Computed values

tetragonal AgIrF6 (space group I-4m2, #119) was studied in r²SCAN+SOC (remark: may be wrong, to judge by measurements), where its magnetocrystalline anisotropy coefficient equals -157 MJ/m³ and its magneto-crystalline anisotropy energy E_MCA equals -120 meV per magnetic atom.

tetragonal YCrFeSi2 (space group I-4m2, #119) was studied in r²SCAN+SOC, where its magnetocrystalline anisotropy coefficient equals 0.87 MJ/m³ and its magneto-crystalline anisotropy energy E_MCA equals 0.22 meV per magnetic atom.

Within r²SCAN+SOC, tetragonal Ag2MnSiS4 (space group I-42m, #121) is found to have a magnetocrystalline anisotropy coefficient of 0.019 MJ/m³ and a magneto-crystalline anisotropy energy E_MCA of 0.020 meV per magnetic atom.

Within r²SCAN+SOC, orthorhombic Li5FeBr8 (space group Cmmm, #65) is found to have a magnetocrystalline anisotropy coefficient of 0.075 MJ/m³ and a magneto-crystalline anisotropy energy E_MCA of 0.15 meV per magnetic atom.

Within r²SCAN+SOC, tetragonal MnPt5Sn (space group P4/mmm, #123) is found to have a magnetocrystalline anisotropy coefficient of 1.94 MJ/m³, a magneto-crystalline anisotropy energy E_MCA of 1.4 meV per magnetic atom, a μ₀H_a of 11 T, a magnetic hardness parameter κ of 3.61, a theoretical (BH)_max of 37 kJ/m³ and a spin contribution to the magnetization of 0.43 T.

monoclinic Na2FeRhO4 (space group P2/m, #10) was studied in r²SCAN+SOC, where its magnetocrystalline anisotropy coefficient equals 0.33 MJ/m³ and its magneto-crystalline anisotropy energy E_MCA equals 0.18 meV per magnetic atom.

tetragonal MnTi4N5 (space group I4/mmm, #139) was studied in r²SCAN+SOC, where its magnetocrystalline anisotropy coefficient equals 0.29 MJ/m³ and its magneto-crystalline anisotropy energy E_MCA equals 0.17 meV per magnetic atom.

Within r²SCAN+SOC, orthorhombic Pb3MnBr8 (space group C222, #21) is found to have a magnetocrystalline anisotropy coefficient of 0.0018 MJ/m³, a magneto-crystalline anisotropy energy E_MCA of 0.0046 meV per magnetic atom and a spin contribution to the magnetization of 0.14 T.

Within r²SCAN+SOC, tetragonal MnCo3 (space group I4/mmm, #139) is found to have a magnetocrystalline anisotropy coefficient of -0.28 MJ/m³, a magneto-crystalline anisotropy energy E_MCA of -0.020 meV per magnetic atom and a spin contribution to the magnetization of 2.29 T. In experiments on Co0.75Mn0.25 (alloy, Fm-3m), the saturation moment per atom is 0.5 μB (magnetisation).

tetragonal RhPd15Cu4 (space group P4/mmm, #123) was studied in r²SCAN+SOC, where its magnetocrystalline anisotropy coefficient equals -0.098 MJ/m³, its magneto-crystalline anisotropy energy E_MCA equals -0.17 meV per magnetic atom and its spin contribution to the magnetization equals 0.17 T.

Within r²SCAN+SOC, MgNi9In2 (space group R-3m) is found to have a magnetocrystalline anisotropy coefficient of -0.15 MJ/m³, a magneto-crystalline anisotropy energy E_MCA of -0.018 meV per magnetic atom and a spin contribution to the magnetization of 0.28 T.

Within r²SCAN+SOC, monoclinic FePdAu (space group C2/m, #12) is found to have a magnetocrystalline anisotropy coefficient of 0.51 MJ/m³, a μ₀H_a of 1.4 T, a magnetic hardness parameter κ of 0.87, a theoretical (BH)_max of 168 kJ/m³ and a spin contribution to the magnetization of 0.92 T.

monoclinic Y2MnFeGe2C (space group Cm, #8) was studied in r²SCAN+SOC, where its magnetocrystalline anisotropy coefficient equals 0.28 MJ/m³, its magneto-crystalline anisotropy energy E_MCA equals 0.10 meV per magnetic atom and its spin contribution to the magnetization equals 0.09 T.

Within r²SCAN+SOC, Fe2IrPt (space group P4/mmm) is found to have a magnetocrystalline anisotropy coefficient of -12.7 MJ/m³ and a magneto-crystalline anisotropy energy E_MCA of -2.2 meV per magnetic atom.

Within r²SCAN+SOC, rhombohedral BaMn2(PO4)2 (space group R-3, #148) is found to have a magnetocrystalline anisotropy coefficient of 0.19 MJ/m³ and a magneto-crystalline anisotropy energy E_MCA of 0.098 meV per magnetic atom.

Within r²SCAN+SOC, orthorhombic Fe5Co3 (space group Imm2, #44) is found to have a magnetocrystalline anisotropy coefficient of 0.088 MJ/m³, a magneto-crystalline anisotropy energy E_MCA of 0.0063 meV per magnetic atom, a μ₀H_a of 0.090 T, a magnetic hardness parameter κ of 0.14, a theoretical (BH)_max of 170 kJ/m³ and a spin contribution to the magnetization of 2.45 T.

Y2MnSnO6 (space group R3) was studied in r²SCAN+SOC, where its magnetocrystalline anisotropy coefficient equals 0.016 MJ/m³ and its magneto-crystalline anisotropy energy E_MCA equals 0.013 meV per magnetic atom.

CuMgF6 (space group P312) was studied in r²SCAN+SOC, where its magnetocrystalline anisotropy coefficient equals 0.025 MJ/m³, its magneto-crystalline anisotropy energy E_MCA equals 0.014 meV per magnetic atom and its spin contribution to the magnetization equals 0.13 T.

Within r²SCAN+SOC, orthorhombic FeCo4Pt3 (space group Immm, #71) is found to have a magnetocrystalline anisotropy coefficient of 4.71 MJ/m³, a magneto-crystalline anisotropy energy E_MCA of 0.61 meV per magnetic atom, a μ₀H_a of 8.7 T, a magnetic hardness parameter κ of 1.79, a theoretical (BH)_max of 366 kJ/m³ and a spin contribution to the magnetization of 1.36 T.

Within r²SCAN+SOC, tetragonal Mn2RhPd9 (space group P4/mmm, #123) is found to have a magnetocrystalline anisotropy coefficient of 0.21 MJ/m³, a magneto-crystalline anisotropy energy E_MCA of 0.12 meV per magnetic atom, a μ₀H_a of 0.65 T, a magnetic hardness parameter κ of 0.63, a theoretical (BH)_max of 133 kJ/m³ and a spin contribution to the magnetization of 0.82 T.

Within r²SCAN+SOC, tetragonal Ti4CrPd3 (space group P4/mmm, #123) is found to have a magnetocrystalline anisotropy coefficient of -0.14 MJ/m³, a magneto-crystalline anisotropy energy E_MCA of -0.11 meV per magnetic atom and a spin contribution to the magnetization of 0.29 T.

rhombohedral CoRh2Pd (space group R3m, #160) was studied in r²SCAN+SOC, where its magnetocrystalline anisotropy coefficient equals 0.45 MJ/m³.

tetragonal CoB (space group I41/amd, #141) was studied in r²SCAN+SOC, where its magnetocrystalline anisotropy coefficient equals 0.35 MJ/m³, its magneto-crystalline anisotropy energy E_MCA equals 0.034 meV per magnetic atom, its μ₀H_a equals 3.8 T, its magnetic hardness parameter κ equals 2.84, its theoretical (BH)_max equals 11 kJ/m³ and its spin contribution to the magnetization equals 0.23 T.

Within r²SCAN+SOC, tetragonal BaMnF4 (space group I4/mcm, #140) is found to have a magnetocrystalline anisotropy coefficient of 0.10 MJ/m³ and a magneto-crystalline anisotropy energy E_MCA of 0.063 meV per magnetic atom.

Within r²SCAN+SOC, cubic Ac2ZnCoO6 (space group Fm-3m, #225) is found to have a magnetocrystalline anisotropy coefficient of 0.21 MJ/m³ and a magneto-crystalline anisotropy energy E_MCA of 0.16 meV per magnetic atom.

MgZrCoPt (space group F-43m) was studied in r²SCAN+SOC, where its magnetocrystalline anisotropy coefficient equals -2.59 MJ/m³ and its magneto-crystalline anisotropy energy E_MCA equals -1.1 meV per magnetic atom.

Mn3NiRh4 (space group Pmmm) was studied in r²SCAN+SOC, where its magnetocrystalline anisotropy coefficient equals 0.98 MJ/m³, its magneto-crystalline anisotropy energy E_MCA equals 0.16 meV per magnetic atom, its μ₀H_a equals 5.2 T, its magnetic hardness parameter κ equals 2.34, its theoretical (BH)_max equals 45 kJ/m³ and its spin contribution to the magnetization equals 0.48 T.

Within r²SCAN+SOC, orthorhombic NbFeNiRu (space group Pmmm, #47) is found to have a magnetocrystalline anisotropy coefficient of 0.24 MJ/m³, a magneto-crystalline anisotropy energy E_MCA of 0.079 meV per magnetic atom, a μ₀H_a of 1.0 T, a magnetic hardness parameter κ of 0.94, a theoretical (BH)_max of 67 kJ/m³ and a spin contribution to the magnetization of 0.58 T.

Within r²SCAN+SOC, orthorhombic Na2VBr4 (space group Cmmm, #65) is found to have a magnetocrystalline anisotropy coefficient of 0.015 MJ/m³, a magneto-crystalline anisotropy energy E_MCA of 0.018 meV per magnetic atom and a spin contribution to the magnetization of 0.18 T.